## YbFe4Ge2 [P42/mnm, No. 136]
r2SCAN meta-GGA results
log-log slope of magnetic moment versus volume: 0.52
bulk modulus B: 113 GPa

## NaInF4 [P31, No. 144]
HSE06 hybrid DFT results
computed band gap: 6.56 eV

## Mg2InNbO6 [R3, No. 146]
MACE-MPA-0 (machine-learned potential) results
C44: 66.24 GPa
polycrystalline Poisson's ratio ν (Hill average): 0.295
polycrystalline longitudinal sound velocity: 7.019 km/s
polycrystalline transverse sound velocity: 3.788 km/s
ΘD (elastic): 554.6 K

## strontium disulfide (SrS2) [C2/c, No. 15]
r2SCAN meta-GGA results
non-SOC r2SCAN band gap: 1.72 eV
experiment: SrS2 (C2/c): band gap = 2.47 eV (nanostructure, diffuse reflectance)